Simulation summary

When orthorhombic RhYSi3 (Cmmm) is calculated with DFT (r2SCAN), the mean Y Bader volume is 15.0 Å3, the mean Rh Bader volume is 21.7 Å3 and the mean Si Bader volume is 17.2 Å3. We ran DFT (r2SCAN) on the monoclinic Ga2Sr3P4(001) surface (C2/c) (half a layer of Sr termination above GaP, from the bulk band edges) and found that its surface electron affinity χ is 2.12 eV. When CaMn3O(PO4)3 (P21/m) is calculated with r2SCAN+U, the root-mean-square displacement of calcium atoms along a at 298 K is 0.130 angstrom, the Ca rms displacement from equilibrium along b, ⟨u_b²⟩^(1/2), at 298 K is 0.092 angstrom, the Ca c-axis RMS displacement at 298 K is 0.090 angstrom, the root-mean-square displacement of manganese atoms along a at 298 K is 0.112 angstrom, the Mn rms displacement from equilibrium along b, ⟨u_b²⟩^(1/2), at 298 K is 0.063 angstrom and the Mn c-axis RMS displacement at 298 K is 0.089 angstrom. When tetragonal ZrScAsP (P4/mmm) is calculated with DFT (r2SCAN), the orbital-resolved DOS at EF for Sc 3d (eV⁻¹ per Sc atom) is 0.42, the orbital-resolved DOS at EF for Zr 4d (eV⁻¹ per Zr atom) is 0.67, the orbital-resolved DOS at EF for As 4s (eV⁻¹ per As atom) is 0.004, the orbital-resolved DOS at EF for As 4p (eV⁻¹ per As atom) is 0.086 and the orbital-resolved DOS at EF for P 3p (eV⁻¹ per P atom) is 0.11. When orthorhombic WNbTa4 (Amm2) is calculated with WC (remark: doubtful: it includes the strain energy of another functional's geometry), the E_mix (ref. Nb5W and Ta5W, both Cmmm) is -3.273 meV atom⁻¹. When rhombohedral MoLaN3 (R3c) is calculated with DFT (r2SCAN), the static dielectric constant is 66.9. We ran r2SCAN+rVV10 on tetragonal PaCs2Br5Cl (I4mm) and found that its calculated minimum direct band gap is 1.23 eV and its calculated band gap with SOC is 1.04 eV. We ran r2SCAN+rVV10 with HSE06 band edges on V_K in monoclinic ZrKCsS3 (C2/c) (remark: further charges may be stable) and found that its full width at half maximum of the emission band at 300 K for electron capture at charge 0 is 0.53 eV. We ran DFT (r2SCAN) on monoclinic Pd2Zr2P3 (C2/m) and found that its single-crystal elastic constant C44 is 89.7 GPa, its single-crystal elastic constant C55 is 82.5 GPa, its single-crystal elastic constant C66 is 59.0 GPa, its single-crystal elastic constant C15 is -18.2 GPa, its single-crystal elastic constant C25 is 1.9 GPa and its single-crystal elastic constant C35 is -28.5 GPa. We ran r2SCAN+rVV10 on tetragonal In2AgAsS2 (I-4m2) and found that its pressure coefficient of the highest-frequency mode is 6.0 cm-1/GPa, its Grüneisen constant of the highest-frequency vibration is 1.22, its minimum of −∂ln ωi/∂ln V over modes with ωi ≥ 50 cm-1 is 1.12 and its B0 is 61 GPa. We ran r2SCAN+D3(BJ) on a two-dimensional structure of trigonal GeBiTe3 (P-31m) (1L nanosheet) and found that its cleavage energy is 0.28 J/m². When negative charge carriers (e⁻) in β-HfNBr (R-3m) is calculated with r2SCAN + SOC, the S at carrier concentration 1e+18 cm⁻³ and T = 300 K is -593 μV/K, the S at carrier concentration 1e+19 cm⁻³ and T = 300 K is -395 μV/K, the S at carrier concentration 1e+20 cm⁻³ and T = 300 K is -197 μV/K and the S at carrier concentration 1e+21 cm⁻³ and T = 300 K is -37 μV/K. When La4Ni3O10 (I4/mmm) is calculated with DFT (r2SCAN), the mean atomic volume is 12.1 Å^3/atom. In the lab, La4Ni3O10 (Cmce) shows a volume of 12.16 Å³/atom (diffraction). We ran r2SCAN+rVV10 on Y4BiTe7 (P-4m2) and found that its modulus of rigidity is 30 GPa and its Young's modulus (Y) is 79 GPa. When hexagonal Co2Gd2Br (P-6m2) is calculated with DFT (r2SCAN), the magnetization M is 2.55 μ_B/atom. When SrAlSiH (P3m1) (at 600 K) is calculated with DFT (r2SCAN), the lattice thermal conductivity along the a axis is 5.2 W/(m K), the b-direction phonon thermal conductivity kph is 5.2 W/(m K) and the lattice thermal conductivity along the c axis is 3.1 W/(m K). When MgIn2SnAs4 (I-42m) is calculated with r2SCAN+rVV10, the single-crystal elastic constant C11 is 80.2 GPa, the single-crystal elastic constant C12 is 46.1 GPa, the single-crystal elastic constant C13 is 46.4 GPa, the single-crystal elastic constant C33 is 78.9 GPa, the single-crystal elastic constant C44 is 36.3 GPa and the single-crystal elastic constant C66 is 35.1 GPa. We ran DFT (r2SCAN) on rhombohedral Sn2InNa6 (R-3m) and found that its ρλ figure of merit along the worst transport axis is 43.8 ×10⁻¹⁶ Ω m². We ran r2SCAN+rVV10 shifted to the HSE06 gap on (SOF3)(AsF6) (Pnma) and found that its energy at which direct absorption first reaches 1 per micrometre is 8.02 eV, its calculated absorption onset relative to the band gap is 0.69 eV, its energy at which direct absorption first reaches 10 per micrometre is 9.75 eV, its α_direct at λ = 589 nm is 0.00 per μm and its maximum theoretical PV efficiency for a 0.5-micrometer-thick absorber (direct absorption only) is 0.0 %. When tetragonal SnPd2SrP (P4/nmm) is calculated with DFT (r2SCAN), the unscreened Drude plasma energy is 4.92 eV, the smallest principal value of unscreened ħω_p is 4.53 eV, the lowest bulk plasmon energy is 13.29 eV, the plasmonic FOM (−Re ε/Im ε) at 633 nm is 0.74, the solar-weighted absorptance of an optically thick sample is 39 % and the visible transmittance T_vis at a film thickness of 10 nm is 47 %. We ran r2SCAN+rVV10 on monoclinic NbTl2Br6 (P21/c) and found that its magnetisation μ0M is 0.042 T. When interstitial aluminum (Al_i) diffusion in GaP (3+ charge state) is calculated with hybrid DFT (HSE06), the 3D migration barrier is 1.22 eV. We ran DFT (r2SCAN) on ZrTi5Fe6 (Cmmm) and found that its reflectance (λ = 450 nm) is 59 %, its reflectance (λ = 550 nm) is 58 %, its reflectance (λ = 633 nm) is 58 % and its reflectance (λ = 650 nm) is 58 %. When monoclinic MnCeNa2Se4 (P2/m) is calculated with hybrid DFT (HSE06), the calculated E_gap is 1.23 eV.